Simulation summary

Sm3TaO7 [Ama2] | DFT (r2SCAN) | volume: 14.1 Å³ per atom
L12 TiIr3 | DFT (PBEsol) | volume: 14.1 Å³ per atom [lab value: volume = 14.36 Å³/atom (diffraction)]
GeCl2 [Pnma] | r2SCAN+rVV10 | volume: 28.6 Å³ per atom
2H-SiC [P63mc], +2% biaxial strain in the (0001) plane | DFT (PBE) | volume: 10.9 Å³ per atom [lab value: unstrained SiC (P63mc): volume = 10.34 Å³/atom (diffraction)]
CdZrO3 [R-3] | DFT (PBEsol) | volume: 13.2 Å³ per atom
Sc2NiB6 [P2/m] | DFT (PBE) | volume: 9.2 Å³ per atom
Ba6Co6O17 [Cm] | r2SCAN+U | volume: 13.9 Å³ per atom
B2 RuAl | DFT (PBE) | volume: 13.6 Å³ per atom [lab value: volume = 13.39 Å³/atom (diffraction)]
Ca2AgSbTe4 [Cmmm] | rev-vdW-DF2 | volume: 30.2 Å³ per atom
TaMo [Cmmm] | DFT (PBE) | volume: 16.9 Å³ per atom
ceria (CeO2), +2% biaxial strain in the (001) plane | LAK | volume: 14.2 Å³ per atom [lab value: unstrained CeO2 (Fm-3m): volume = 13.18 Å³/atom (298 K, diffraction)]
AgTe3 [P21/c] | DFT (r2SCAN) | volume: 35.9 Å³ per atom [lab value: AgTe3 (R3m): volume = 28.44 Å³/atom (diffraction)]
LiV5O8 [R-3m] | DFT (r2SCAN) | volume: 10.3 Å³ per atom
FeIr [P4/mmm] | DFT (PBE) | volume: 13.2 Å³ per atom
MoPt2Si3 [Pmc21] | DFT (PBE) | volume: 15.0 Å³ per atom [lab value: volume = 14.57 Å³/atom (293 K, diffraction)]
ZnSiN2 [P3m1], -1% biaxial strain in the (10-10) plane | PBE+D3(BJ) | volume: 10.4 Å³ per atom